DFT results

Calculations on triclinic Sr₂WO₄F₂ [#2] (gap: HSE06, wavelength: 589, thickness: 500) with an independent-particle absorption spectrum (r2SCAN, shifted to HSE06's gap) yield a calculated absorption onset offset E_onset − E_g of 0.05 eV, a difference in optical absorption threshold between polarizations of 0.08 eV, an α at λ = 589 nm of 0.00 per μm, a maximum theoretical power conversion efficiency (PCE) of a solar absorber layer 500 nm thick of 0.0 %, a refractive index at a wavelength of 589 nm of 1.77 and a birefringence (λ = 589 nm) of 0.027.

Calculations on cubic antiperovskite Sr₃SbN with HSE06 yield a calculated direct gap E_g^dir of 0.96 eV, a volumetric mass density of 4.77 g/cm³ and a decomposition energy ΔE_d (compound minus competing phases) of -117 meV atom⁻¹. In experiments on Sr3SbN (Pm-3m), the optical gap is 1.15 eV (at an unstated temperature, by diffuse reflectance, on a powder).

Calculations on LiAlO2 [Pmmn] with r2SCAN yield a net spin moment of 0.00 μB per atom.

Calculations on cubic Sc-Ni compound ScNi [#221] with r2SCAN yield a cell volume per atom of 15.6 Å³ per atom. As measured, it has a volume of 15.94 Å³/atom (diffraction).

Calculations on rhombohedral tungsten sulfide (WS₂) [#160] with PBE yield a volumetric mass density of 6.26 g/cm³, a decomposition energy ΔE_d (compound minus competing phases) of -833 meV atom⁻¹ and an atomisation energy per atom of 5.67 eV per atom. Experimentally, WS2 (C7, P63/mmc) has a density of 7.5 g/cm³. Experimentally, WS2 (P63/mmc) has a cohesive energy of 5.71 eV per atom (heats of formation).

Calculations on tetragonal AlBN₂ [#115] ((110) plane strained biaxially by +2%) with PBEsol on HSE06 bands + SOC yield a direction-averaged μ_e at 300 K of 458.6 cm² V⁻¹ s⁻¹, an electron mobility (strain-plane average, 300 K) of 602.2 cm² V⁻¹ s⁻¹, an electron mobility perpendicular to the strained plane at 300 K of 171.4 cm² V⁻¹ s⁻¹, a μ_h (300 K, directional average) of 132.1 cm² V⁻¹ s⁻¹, an average μ_h in the strain plane at 300 K of 104.1 cm² V⁻¹ s⁻¹ and a μ_p normal to the strained plane at 300 K of 188.3 cm² V⁻¹ s⁻¹.

With r2SCAN, of the electrons alone, at long wavelengths, we obtain for orthorhombic Li₂SiS₃ [#36] an index of refraction of 2.014 and a Δn of 0.092.

With PBEsol, we obtain for wurtzite MgSe [#186] ((0001) plane strained biaxially by +2%) a lowest q = 0 optical phonon frequency ν_opt (minus sign if imaginary) of 58.07 cm⁻¹, an average lattice thermal conductivity at 300 K of 17.68 W/m·K, a κ_lat ⊥ c at 300 K of 16.77 W/m·K, a c-axis component of the lattice thermal conductivity tensor at 300 K of 19.48 W/m·K and an average lattice thermal conductivity of the isotopically pure crystal at 300 K of 18.95 W/m·K.

With LAK, we obtain for LiCaP [P4/nmm] a net spin moment of 0.00 μB per atom.

Calculations on ZrHfN2 [R-3m] (on the lattice of ZrTiN2) with PBEsol yield a Debye temperature Θ_D from the average sound velocity of 634.8 K.

Calculations on an ultrathin sheet of monoclinic Zr₂Se₃Te [#8] (2-layer slab) with PBE+D3(BJ) yield a cleavage energy E_cl of 0.48 J/m².

Calculations on orthorhombic rubidium sodium iron oxide (RbNaFe₂O₄) [#40] with PBE yield a highest magnetic moment on any atom of 3.19 μB, a magnetisation μ_0M of 0.00 T and an E(lowest non-FM order) − E(FM) of -660 meV per magnetic atom.

With WC, we obtain for alpha-BiFeO₃ a largest on-site spin moment of 3.528 μB. Measurements on it find an ordered moment of 3.75 μB (R3c, for Fe).

With r2SCAN, we obtain for LaIr2Si2 [P4/nmm] a formation enthalpy of -1.10 eV per atom.

Calculations on fluorite CdF₂ ((001) plane strained biaxially by +2.4%) with r2SCAN yield a cell volume per atom of 13.5 Å³ per atom. Experiment gives unstrained CdF2 (Fm-3m) a volume of 13.03 Å³/atom (diffraction).

Calculations on NaAlF4 [P21/m] with r2SCAN yield a formation enthalpy of -3.58 eV per atom.

Calculations on calomel (HgCl) with r2SCAN+rVV10 yield a volumetric mass density of 7.32 g/cm³, a decomposition energy ΔE_d (compound minus competing phases) of -86 meV atom⁻¹ and an atomisation energy per atom of 1.77 eV per atom. In experiments on HgCl (I4/mmm), the density is 7.269 g/cm³ (calomel, X-ray density) and the cohesive energy is 631.21 kJ/mol for Hg2Cl2 (enthalpy of atomisation at 298 K).

With r2SCAN, we obtain for cubic potassium thallium silver fluoride (K₂TlAgF₆) [#225] a net spin moment of 0.00 μB per atom.

With PBEsol, we obtain for rhombohedral yttrium scandium indium nitride (Y₂ScInN₄) [#166] a lowest q = 0 optical phonon frequency ν_opt (minus sign if imaginary) of 93.37 cm⁻¹, a relative permittivity ε_r (electronic contribution, averaged over directions) of 9.879, an average lattice thermal conductivity at 300 K of 8.305 W/m·K, a κ_lat ⊥ c at 300 K of 9.581 W/m·K, a c-axis component of the lattice thermal conductivity tensor at 300 K of 5.753 W/m·K and an average lattice thermal conductivity of the isotopically pure crystal at 300 K of 8.308 W/m·K.

Calculations on tetragonal rubidium lanthanum fluoride (RbLaF₄) [#141] with PBEsol yield a cell volume per atom of 17.8 Å³ per atom. In the lab, RbLaF4 (Pnma) shows a volume of 16.84 Å³/atom (295 K, diffraction).

With PBE, we obtain for the orthorhombic Co-Fe compound CoFe (0 1 0) surface [#65] (8.1 Å thick layer) a surface energy of 2.27 J/m².

Calculations on orthorhombic InOCl [#59] with r2SCAN yield an average in-plane electron effective mass (r2SCAN) of 0.32 m_e.

With r2SCAN+rVV10, we obtain for trigonal copper iodide (CuI₂) [#164] a net spin moment of 0.33 μB per atom.

Calculations on rhombohedral hafnium titanium selenide (HfTi₂Se₆) [#148] with r2SCAN+D4 yield a volumetric mass density of 5.87 g/cm³ and a DOS(E_F) of 0.042 per eV per atom.

With PBEsol, we obtain for K4ZnAs2 [R-3m] (-1% biaxial strain in the (0001) plane) an elastic strain energy of 0.946 meV atom⁻¹ and a ⟨σ_∥⟩ (tension positive) of -0.389 GPa.

With PBE0@PBE, we obtain for Mg2STe [P3m1] (-2% biaxial strain in the (11-20) plane) a calculated electronic band gap of 3.01 eV.

With r2SCAN, we obtain for η2-CuAl [#12] a net spin moment of 0.00 μB per atom.

With a fit to the RPA's screening (on r2SCAN's bands), we obtain for hexagonal Be₇Se₄S₃ [#173] a screening parameter μ of 1.30 Å⁻¹.

With LDA, we obtain for tetragonal Sr-La compound SrLa [#123] a calculated electronic band gap of 0.00 eV.

With r2SCAN+rVV10, we obtain for trigonal Tl₂SiF₆ [#164] a cell volume per atom of 14.8 Å³ per atom.

With r2SCAN, we obtain for NaNbO2(OH)2 [Pc] a calculated electronic band gap of 3.96 eV.

With r2SCAN, we obtain for hexagonal Tl₃Mo₃SbSe₃ [#176] a calculated electronic band gap of 0.00 eV.